(H3O)HSO4 (space group P-1)
functional: r²SCAN
density: 1.96 g/cm³
formation energy ΔE_cp relative to the most competing phases: 10 meV/atom
energy of cohesion: 3.82 eV/atom

NaCl-type CaS, uniaxial strain ∥ [001]: -1.2%
functional: GLLB-SC
reciprocal of the direction-averaged inverse hole effective mass: 0.591 mₑ

AgNi2O4 (space group P2/m)
functional: r²SCAN
density: 5.83 g/cm³
formation energy ΔE_cp relative to the most competing phases: -6 meV/atom
energy of cohesion: 4.21 eV/atom
total density of states (TDOS) at E_F: 0.07 per eV per atom

YOsP (space group Pnma)
functional: r²SCAN
mean atomic volume: 17.1 A^3/atom

RbCuSe (space group Cmcm)
functional: HSE
mean atomic volume: 31.8 A^3/atom

CuBSe2 (space group P-4m2), temperature: 300, carriers: holes, doping: 19
functional: AMSET in r²SCAN with spin-orbit coupling
p-type carrier mobility at 300 K computed with AMSET: 341 cm²/(V s)
Seebeck coefficient calculated with AMSET at 300 K and a hole concentration of 10¹⁹ cm⁻³: 233 μV/K

LuYCl6 (space group R-3)
functional: r²SCAN+rVV10
mean atomic volume: 26.6 A^3/atom

Heusler Fe2MnSi
functional: r²SCAN
largest site-resolved magnetic moment: 2.76 Bohr magnetons
magnetic polarization J: 0.00 T
magnitude of the spin polarization at the Fermi level: 0.0 %
energy by which FM order is favored over the best competing order: -50 meV per magnetic atom
observed: saturation moment per atom 0.65 μB (magnetization)

Mg3P2 (space group P-3m1)
functional: PBE+SOC
conduction-band effective mass: 0.34 mₑ

trigonal BaSi2 (space group P-3m1)
functional: r²SCAN
density: 4.20 g/cm³
formation energy ΔE_cp relative to the most competing phases: 31 meV/atom
energy of cohesion: 4.22 eV/atom
total density of states (TDOS) at E_F: 0.28 per eV per atom
observed: density 4.26 g/cm³ (high-pressure form, EuGe2 type)

NiCl2 (space group Fd-3m)
functional: r²SCAN+rVV10
density: 3.68 g/cm³
formation energy ΔE_cp relative to the most competing phases: -368 meV/atom
energy of cohesion: 3.64 eV/atom
observed: NiCl2 (R-3m): density 3.55 g/cm³, cohesive energy 3.33 eV per atom

C54 TiSi2 (space group Fddd), at 2 GPa
functional: r²SCAN
N(E) within ~0.2 eV of E_F: 0.339 states/eV per atom
Drude plasma energy ħω_p averaged over directions: 5.372 eV
mean ρ_0 × λ over crystal directions: 11.97 10⁻¹⁶ Ω m²
observed: TiSi2 (Fddd) at ambient pressure: plasma energy 4.2 eV (optical)